With HSE06 hybrid DFT, we obtain for Ru5Ta (No. 189) a lowest optical phonon at the zone centre (negative if imaginary) of 131.2 cm⁻¹.

Calculations on PbSiN2 (No. 122) (in the CaSiN2 lattice) with DFT (PBEsol) yield a lowest optical phonon at the zone centre (negative if imaginary) of -233.9 cm⁻¹.

With Stillinger-Weber (force field), we obtain for Hg2Zn4Se2TeS3 (No. 5) a lowest optical phonon at the zone centre (negative if imaginary) of 70.74 cm⁻¹.

Calculations on FeSi-type AlPt (under uniaxial strain of +3.6% in the [111] direction, other dimensions fixed) with MACE-MPA-0 (machine-learned potential) yield a lowest optical phonon at the zone centre (negative if imaginary) of 75.07 cm⁻¹.

Calculations on Ca4As2HBr (No. 166) with DFT (PBEsol) yield a lowest optical phonon at the zone centre (negative if imaginary) of 57.06 cm⁻¹, a mean electronic relative permittivity of 6.874 and a long-wavelength refractive index (mean over directions) of 2.622.

With rVV10, we obtain for MoSbBi (No. 139) (under biaxial strain of +0.5% in the (001) plane) a lowest optical phonon at the zone centre (negative if imaginary) of 10.87 cm⁻¹.

Calculations on Zn2BeSe3 (No. 156) (under an applied pressure of 1 GPa) with DFT (PBEsol) yield a lowest optical phonon at the zone centre (negative if imaginary) of 46.43 cm⁻¹, a mean electronic relative permittivity of 6.873, a long-wavelength refractive index (mean over directions) of 2.622 and a birefringence (extraordinary less ordinary index) of 0.020. Experimentally, Zn2BeSe3 (alloy, F-43m) at ambient pressure has a refractive index of 2.4187 (ellipsometry in the visible).

Calculations on CaAsH (P21/m) (on the lattice of SrAsH) with r2SCAN meta-GGA yield a lowest optical phonon at the zone centre (negative if imaginary) of 73.25 cm⁻¹.

With r2SCAN meta-GGA, we obtain for CoZr2Si2 (No. 12) (uniaxial strain ∥ [100]: -2%) a lowest optical phonon at the zone centre (negative if imaginary) of 121.3 cm⁻¹.

With DFT (PBEsol), we obtain for AuMnSc2C (No. 123) (under an applied pressure of 6 GPa) (remark: not the ground state) a lowest optical phonon at the zone centre (negative if imaginary) of 103.3 cm⁻¹.

Calculations on HfRb2Br4I2 (No. 12) (uniaxial strain ∥ [010]: -2.4%) with r2SCAN meta-GGA yield a lowest optical phonon at the zone centre (negative if imaginary) of 15.38 cm⁻¹, a mean electronic relative permittivity of 3.343 and a long-wavelength refractive index (mean over directions) of 1.828.

Calculations on Pd3V2 (No. 63) with MACE-MPA-0 (machine-learned potential) yield a lowest optical phonon at the zone centre (negative if imaginary) of 81.48 cm⁻¹.

Calculations on AgAuCl6 (No. 148) (under biaxial strain of -0.5% in the (0001) plane) with r2SCAN meta-GGA yield a lowest optical phonon at the zone centre (negative if imaginary) of 72.27 cm⁻¹.

With r2SCAN meta-GGA, we obtain for Cu2AgAsTe4 (No. 121) a lowest optical phonon at the zone centre (negative if imaginary) of 36.13 cm⁻¹, a mean lattice thermal conductivity at 300 K of 2.832 W/(m K), a lattice thermal conductivity across the c axis at 300 K of 3.072 W/(m K), a lattice thermal conductivity along the c axis at 300 K of 2.353 W/(m K) and a mean lattice thermal conductivity at 300 K with a single isotope of each element of 2.852 W/(m K).

Calculations on SnGeSi (No. 44) with SevenNet-l3i5 (machine-learned potential) yield a lowest optical phonon at the zone centre (negative if imaginary) of 53.94 cm⁻¹.

With PET-OMat-S (machine-learned potential), we obtain for ScLuC3N6 (No. 8) a lowest optical phonon at the zone centre (negative if imaginary) of 111.2 cm⁻¹.

Calculations on BaHBrCl (No. 6) (under biaxial strain of -0.5% in the (001) plane) with r2SCAN+D4 yield a lowest optical phonon at the zone centre (negative if imaginary) of 47.72 cm⁻¹, a mean electronic relative permittivity of 3.019 and a long-wavelength refractive index (mean over directions) of 1.738.

Calculations on PbMnSc (No. 194) with r2SCAN meta-GGA yield a lowest optical phonon at the zone centre (negative if imaginary) of 53.58 cm⁻¹.

With rev-vdW-DF2, we obtain for CdAg2SiSTe3 (No. 8) a lowest optical phonon at the zone centre (negative if imaginary) of 20.59 cm⁻¹.

With DFT (PBEsol), we obtain for Cs4SeS5 (No. 8) a lowest optical phonon at the zone centre (negative if imaginary) of 29.99 cm⁻¹.

With DFT (PBEsol), we obtain for Ru3W (No. 139) a lowest optical phonon at the zone centre (negative if imaginary) of 121.6 cm⁻¹, a resistivity from phonons at 300 K (in the basal plane) of 13.85 μΩ cm, a resistivity from phonons at 300 K (along c) of 12.22 μΩ cm, an electron-phonon coupling constant λ of 0.629 and an electrons' mean free path at 300 K of 5.609 nm.

Calculations on PdMg2Si2 (No. 127) with DFT (PBEsol) yield a lowest optical phonon at the zone centre (negative if imaginary) of 48.28 cm⁻¹.

With HSE06 hybrid DFT, we obtain for Ti4CO (P2/m) a lowest optical phonon at the zone centre (negative if imaginary) of 180.0 cm⁻¹.

Calculations on Hg2Cd3SeTe4 (No. 160) (under biaxial strain of -0.8% in the (10-10) plane) with r2SCAN meta-GGA yield a lowest optical phonon at the zone centre (negative if imaginary) of 15.84 cm⁻¹.

With vdW-DF2, we obtain for Ta2GeC (No. 194) a lowest optical phonon at the zone centre (negative if imaginary) of 68.81 cm⁻¹.

With r2SCAN meta-GGA, we obtain for NiBa3O4 (No. 167) (uniaxial strain ∥ [11-20]: +1.2%) a lowest optical phonon at the zone centre (negative if imaginary) of -413.5 cm⁻¹.

Calculations on HfSH2 (R3m) (on the lattice of HfSeH2) with HISS yield a lowest optical phonon at the zone centre (negative if imaginary) of 244.1 cm⁻¹.

Calculations on NbZrSi2Sb2 (No. 99) with DFT (PBEsol) yield a lowest optical phonon at the zone centre (negative if imaginary) of 114.8 cm⁻¹.

With PET-OMat-S (machine-learned potential), we obtain for Sn3MgSe4 (No. 65) a lowest optical phonon at the zone centre (negative if imaginary) of 29.13 cm⁻¹.

With DFT (PBEsol), we obtain for CdMgSe2 (No. 115) (under biaxial strain of -0.75% in the (100) plane) a lowest optical phonon at the zone centre (negative if imaginary) of 38.65 cm⁻¹, a mean electronic relative permittivity of 6.000 and a long-wavelength refractive index (mean over directions) of 2.449.

With DFT (PBEsol), we obtain for TaTi2ZrN4 (No. 160) a lowest optical phonon at the zone centre (negative if imaginary) of 115.2 cm⁻¹.

With rVV10, we obtain for Ga2Cd2S5 (No. 164) a lowest optical phonon at the zone centre (negative if imaginary) of 36.53 cm⁻¹.